With DFT (r2SCAN), we obtain for Ba1 Ca1 Cu2 Zn2 (P-3m1, no. 164) a reflectance at 450 nm of 66 %, a reflectance at 550 nm of 69 %, a reflectance at 633 nm of 63 % and a reflectance at 650 nm of 64 %.
Calculations on antisite Ga on the La sublattice in rhombohedral LaGaO3 (Δμ at the growth limit of lowest defect ΔHf) with r2SCAN with HSE06 band edges yield a ΔEf(q = 0) with the Fermi energy at the VBM of 2.61 eV, a ΔEf(q = -1) with the Fermi energy at the VBM of 6.22 eV and a ΔEf(q = -2) with the Fermi energy at the VBM of 9.32 eV.
Calculations on NbO (Pm-3m) (+3% biaxial strain in the (110) plane, other dimensions held) with DFT (r2SCAN) yield a lowest zone-center optical phonon frequency (negative if imaginary) of 89.51 cm⁻¹.
With r2SCAN+rVV10, we obtain for In4 S7 Sn1 (Pc, no. 7) a ratio of bulk modulus to shear modulus of 2.16, a speed of sound (longitudinal) of 3.25 km/s, a shear wave velocity of 1.74 km/s, an average sound speed v_avg of 1.94 km/s, a characteristic Debye temperature Θ of 191 K and an amorphous limit of the lattice thermal conductivity of 0.41 W/(m·K).
With hybrid DFT (HSE06), we obtain for B1 Ni4 P1 (P4/mmm, no. 123) a calculated band gap of 0.00 eV.
With DFT (r2SCAN), we obtain for Mo1 Ta3 Zr2 (R-3m, no. 166) a 4d-projected local density of states at the Fermi level per eV per zirconium atom of 1.15, a 5d-projected local density of states at the Fermi level per eV per tantalum atom of 1.18 and a 4d-projected local density of states at the Fermi level per eV per molybdenum atom of 0.41.
With DFT (r2SCAN), we obtain for Ni9 Si2 Zn1 (P4/mmm, no. 123) (remark: metallic, and in good metals electrons carry most of the heat) a ratio of bulk modulus to shear modulus of 2.06, a speed of sound (longitudinal) of 6.57 km/s, a shear wave velocity of 3.57 km/s, an average sound speed v_avg of 3.98 km/s, a characteristic Debye temperature Θ of 539 K and an amorphous limit of the lattice thermal conductivity of 1.6 W/(m·K).
With DFT (r2SCAN), we obtain for Cu1 Zn6 Zr2 (P-3m1, no. 164) a ΔEf of -0.24 eV per atom.
Calculations on chalcopyrite CuAlTe2(103) deposited on tetragonal AgInSe2(103), lattice match 2 with hybrid DFT (HSE06) (remark: not checked against measurements) yield a barrier height for holes going from CuAlTe2 to AgInSe2 of 0.60 eV and a barrier height for electrons going from AgInSe2 to CuAlTe2 of 1.82 eV.
With r2SCAN+rVV10 with HSE06 band edges, we obtain for cubic FeSi(100) deposited on h-YInO3(10-10) a barrier height for holes going from FeSi to YInO3 of 2.81 eV and a barrier height for electrons going from YInO3 to FeSi of 0.69 eV.
Calculations on ilmenite-type CaSnO3 (uniaxial [11-20] strain of -3%) with DFT (r2SCAN) yield a lowest zone-center optical phonon frequency (negative if imaginary) of 157.4 cm⁻¹.
Calculations on In1 Mg2 Rh1 (P4/mmm, no. 123) with DFT (r2SCAN) yield an unscreened Drude plasma energy of 6.66 eV, a lowest principal unscreened plasma frequency of 6.26 eV, an energy of the lowest-lying plasmon of 12.18 eV, a LSPR quality factor −ε′/ε″ (λ = 633 nm) of 0.86, a fraction of incident sunlight absorbed by an opaque specimen of 28 % and a visible transmittance T_vis at a film thickness of 10 nm of 28 %.
With DFT (r2SCAN), we obtain for Ba3Cu (P4/mmm) a magnetic moment at the Cu site of -0.07 μB.
Calculations on Ag1 Ba2 O6 Te1 (I4/m, no. 87) with DFT (r2SCAN) yield a formation energy relative to the convex hull of 0.0 meV/atom, an atomization energy per atom of 4.51 eV per atom, a theoretical density of 6.82 g cm⁻³ and a formation energy E_f calculated with spin–orbit coupling (SOC) of -1.874 eV per atom.
Calculations on Ca1 Sn1 Te2 (C2/c, no. 15) with r2SCAN+rVV10 yield a bulk modulus B of 44 GPa.
With DFT-PBEsol, we obtain for Ge2 Rh3 Sc3 Si1 (P-62m, no. 189) a lowest zone-center optical phonon frequency (negative if imaginary) of 73.76 cm⁻¹.
With DFT (r2SCAN), we obtain for CaLa2S2F4 (I4/mmm) (at 300 K) a 50% quantile of the κL-weighted phonon frequency distribution for a 100 nm grain size of 82 cm⁻¹ and a 90% quantile of the κL-weighted phonon frequency distribution for a 100 nm grain size of 213 cm⁻¹.
Calculations on Ga1 K2 Li3 O4 (P21/c, no. 14) with DFT (r2SCAN) yield a main component Vzz of the EFG tensor at Ga of 3.04 ×10²¹ V/m², a ηQ(Ga) of 0.33, a magnitude of the Ga quadrupole coupling constant of 12.6 MHz and a max. NQR freq. (Ga) of 6.39 MHz.
With DFT (r2SCAN), we obtain for Ba3 In6 Sn5 (Pmmn, no. 59) a number of electrons in occupied 5p states per Ba atom of 6.0, a normalized first moment of the occupied Ba 5p projected density of states about EF of -14.47 eV, a number of electrons in occupied 5s states per In atom of 1.3, a normalized first moment of the occupied In 5s projected density of states about EF of -5.48 eV, a number of electrons in occupied 5p states per In atom of 2.1 and a normalized first moment of the occupied In 5p projected density of states about EF of -3.42 eV.
With DFT (r2SCAN), we obtain for C1 N1 Zr2 (P4/mmm, no. 123) a λe-ph of 0.49, a partial λ of the lowest three phonon branches relative to λ_tot of 28 %, a superconducting critical temperature Tc of 2.3 K, an anisotropic superconducting transition temperature of 2.5 K, a McMillan superconducting critical temperature of 2.8 K and a critical temperature Tc estimated with the Allen–Dynes equation of 2.8 K.
Calculations on C1 Cl1 F1 Y2 (P3m1, no. 156) with r2SCAN+rVV10 yield an effective mass of conduction electrons within the a–b plane of 0.53 m0 and an electron mass parallel to the c-axis of 1.7 m0.
Calculations on Ba1 O12 Sr3 Zr4 (P-42m, no. 111) ((001) biaxial strain, ε = +1%) with DFT (r2SCAN) yield an effective mass of electrons of 0.65 m0.
Calculations on C1 Cl1 N1 (I4mm, no. 107) (P = 1.5 GPa) with PBEsol+D3(BJ) yield an atomic volume of 19.0 Å³/atom. In experiments on C1 Cl1 N1 (Pmmn) at ambient pressure, the volume is 21.63 Å³/atom (diffraction).
Calculations on As3 Ga4 P1 (P-4m2, no. 115) with PET-OMat-S (machine-learned potential) yield an atomic volume of 23.0 Å³/atom.